Calculated properties

In the lab, WCl6 (R-3) shows a volume of 25.50 Å³/atom (diffraction). r²SCAN+rVV10 predicts that WCl6 (R-3) has a volume of 25 Å³ per atom.
r²SCAN+rVV10 gives monoclinic CoPt2Te6 (cobalt platinum telluride) (C2/m, monoclinic) a plasma frequency of 2.43 eV, a rms Fermi velocity of 4.21 ×10⁵ m/s, a resistivity times mean free path of 39.2 ×10⁻¹⁶ Ω m², a lowest plasma frequency of 2.08 eV, a highest plasma frequency of 2.96 eV and a resistivity times mean free path along best axis of 30.2 ×10⁻¹⁶ Ω m².